compound, space group, observed, method, remark, result
MoN2 (molybdenum nitride), "P6_3/mmc, hexagonal", -, HSE, -, electronic dielectric constant 14.9; optical refractive index 3.86; linear birefringence 0.642; reflectivity below the band gap 0.346; high-frequency polarizability α∞ 5.56 Å³ per formula unit
ilmenite-type SnMgO3, "R-3, rhombohedral", -, r²SCAN, -, electronic dielectric constant 3.57; ionic contribution to the dielectric constant 6.37; optical refractive index 1.89; linear birefringence 0.089; reflectivity below the band gap 0.095; high-frequency polarizability α∞ 6.21 Å³ per formula unit
Mg6CdZnO8 (magnesium cadmium zinc oxide), "P4/mmm, tetragonal", -, HSE, -, electronic dielectric constant 3.40; optical refractive index 1.84; linear birefringence 0.028; reflectivity below the band gap 0.088; high-frequency polarizability α∞ 16.9 Å³ per formula unit
SrCaN2 (strontium calcium nitride), "C2/m, monoclinic", -, HSE, -, electronic dielectric constant 5.51; optical refractive index 2.35; linear birefringence 0.288; reflectivity below the band gap 0.162; high-frequency polarizability α∞ 11.4 Å³ per formula unit
VSrAsO6, "P-31c, trigonal", -, r²SCAN, has imaginary modes, "electronic dielectric constant 4.46; optical refractive index 2.11; linear birefringence 0.437; reflectivity below the band gap 0.128; high-frequency polarizability α∞ 14.6 Å³ per formula unit; ωLO,max 732 cm^-1"
Cs4TlZr7Ti4Nb7O42, P1, -, r2SCANh, -, electronic dielectric constant 3.50; lowest optical phonon frequency at Γ 23 cm^-1; maximum zone-center phonon frequency with LO-TO splitting 974 cm^-1
Mg30NiCoO32, P4/mmm, -, r2SCAN+U and HSE06, -, electronic dielectric constant 3.07; ionic contribution to the dielectric constant 6.76; optical refractive index 1.75; linear birefringence 0.001; reflectivity below the band gap 0.075; high-frequency polarizability α∞ 58.0 Å³ per formula unit
Sr2MnMoO6, I4/m, -, HSE, -, electronic dielectric constant 5.54; optical refractive index 2.35; linear birefringence 0.288; reflectivity below the band gap 0.163; high-frequency polarizability α∞ 17.8 Å³ per formula unit
CuInP2Se6, P-31c, -, r2SCAN and r2SCAN+rVV10, has imaginary modes, "electronic dielectric constant 9.05; optical refractive index 3.01; linear birefringence 0.802; reflectivity below the band gap 0.251; high-frequency polarizability α∞ 40.7 Å³ per formula unit; ωLO,max 440 cm^-1"
Ag2CuTaTe4 (silver copper tantalum telluride), "P-42m, tetragonal", -, HSE, -, electronic dielectric constant 6.87; optical refractive index 2.62; linear birefringence 0.120; reflectivity below the band gap 0.200; high-frequency polarizability α∞ 37.5 Å³ per formula unit
CuMg2F6 (copper magnesium fluoride), "P4_2/mnm, tetragonal", -, HSE, -, electronic dielectric constant 2.10; optical refractive index 1.45; linear birefringence 0.009; reflectivity below the band gap 0.034; high-frequency polarizability α∞ 6.30 Å³ per formula unit
Cu2Sr2SeSF2, "P4mm, tetragonal", -, r²SCAN, -, electronic dielectric constant 5.11; ionic contribution to the dielectric constant 7.30; optical refractive index 2.26; linear birefringence 0.362; reflectivity below the band gap 0.149; high-frequency polarizability α∞ 19.3 Å³ per formula unit
Mn2Sn3O8, C2/m, -, HSE, -, electronic dielectric constant 3.63; optical refractive index 1.90; linear birefringence 0.120; reflectivity below the band gap 0.097; high-frequency polarizability α∞ 18.8 Å³ per formula unit
BaB2S6, "Cmce, orthorhombic", -, HSE, -, electronic dielectric constant 4.58; optical refractive index 2.14; linear birefringence 0.244; reflectivity below the band gap 0.132; high-frequency polarizability α∞ 25.1 Å³ per formula unit
ZrMoO4 (zirconium molybdenum oxide), "I4_1/amd, tetragonal", -, r2SCAN+U and HSE06, has imaginary modes, "electronic dielectric constant 5.80; optical refractive index 2.41; linear birefringence 0.026; reflectivity below the band gap 0.171; high-frequency polarizability α∞ 9.28 Å³ per formula unit; ωLO,max 664 cm^-1"
SrNiF5 (strontium nickel fluoride), "C2/c, monoclinic", -, r2SCAN+U and HSE06, has imaginary modes, electronic dielectric constant 2.33; ionic contribution to the dielectric constant 2.85; optical refractive index 1.53; linear birefringence 0.037; reflectivity below the band gap 0.044; high-frequency polarizability α∞ 7.80 Å³ per formula unit
C2H2N8O3Pb, "C2/c, monoclinic", -, HSE, -, electronic dielectric constant 3.50; optical refractive index 1.87; linear birefringence 0.351; reflectivity below the band gap 0.092; high-frequency polarizability α∞ 18.1 Å³ per formula unit
ZnV3O8 (zinc vanadium oxide), "Iba2, orthorhombic", -, r2SCAN+U and HSE06, -, electronic dielectric constant 4.35; ionic contribution to the dielectric constant 8.03; optical refractive index 2.09; linear birefringence 0.008; reflectivity below the band gap 0.124; high-frequency polarizability α∞ 18.6 Å³ per formula unit
vacancy-ordered double perovskite PtCs2Br6, -, "refractive index = 1.972 (powder, at 589 nm, grain immersion in white light)", HSE, -, electronic dielectric constant 3.69; optical refractive index 1.92; linear birefringence 0.000; reflectivity below the band gap 0.099; high-frequency polarizability α∞ 33.5 Å³ per formula unit
MgRuF6 (magnesium ruthenium fluoride), "R-3, rhombohedral", -, r2SCAN and HSE06, -, electronic dielectric constant 2.39; ionic contribution to the dielectric constant 2.61; optical refractive index 1.54; linear birefringence 0.012; reflectivity below the band gap 0.046; high-frequency polarizability α∞ 7.56 Å³ per formula unit
SiO2, "I-43m, cubic", "SiO2 (amorphous): electronic permittivity = 2.13 (293 K, square of refractive index); SiO2 (amorphous, fused silica): refractive index = 1.45 (visible); SiO2 (quartz, P3121): size of the birefringence = 0.009 (amethyst quartz)", HSE, -, electronic dielectric constant 1.86; optical refractive index 1.36; linear birefringence 0.000; reflectivity below the band gap 0.024; high-frequency polarizability α∞ 3.00 Å³ per formula unit
LiRbSO4, "P2_1/c, monoclinic", -, HSE, -, electronic dielectric constant 2.18; optical refractive index 1.48; linear birefringence 0.004; reflectivity below the band gap 0.037; high-frequency polarizability α∞ 7.08 Å³ per formula unit
TlMgPO4·6H2O, Pmn21, -, HSE, -, electronic dielectric constant 2.49; optical refractive index 1.58; linear birefringence 0.008; reflectivity below the band gap 0.050; high-frequency polarizability α∞ 18.2 Å³ per formula unit